First-principles data

HSE06@PBE predicts that the (001) face of alpha-cristobalite silica (No. 96) (15.5 Å film) has a calculated direct band gap of 5.850 eV. Experimentally, bulk SiO2 (P42/mnm) has an optical gap of 8.75 eV (single crystal, 290 K, optical absorption threshold).
HSE06@PBE gives Ga2AlNP2 (No. 44) a calculated direct band gap of 1.160 eV.
PBE0 gives LuVS4 (No. 141) a calculated direct band gap of 2.230 eV.
HSE06@PBE gives CuPt-type InGaP2 (+2% biaxial strain in the (0001) plane) a calculated direct band gap of 0.988 eV. Experimentally, unstrained InGaP2 (R3m) has a band gap of 1.8 eV (spontaneously ordered sample, approximate value).
DFT-PBEsol predicts that the (110) face of chalcopyrite BeSnAs2 (4.0 Å film) has a calculated direct band gap of 1.097 eV.
HSE06@PBE gives MgZnO2 (No. 160) (+1.2% uniaxial strain along [11-20]) a calculated direct band gap of 3.307 eV. Measurements on MgZnO2 (alloy, P63mc) find a band gap of 4.5 eV (film).
DFT-PBEsol predicts that barium fluoride (BaF2) (No. 225) (on the lattice of PbF2) has a calculated direct band gap of 7.546 eV. When unstrained BaF2 (Fm-3m) is measured, the smallest direct gap is 11.0 eV (far-UV reflectance).
DFT-PBE predicts that magnesium cyanamide (MgCN2) (No. 166) (+2.4% biaxial strain in the (0001) plane, other dimensions held) has a calculated direct band gap of 4.498 eV.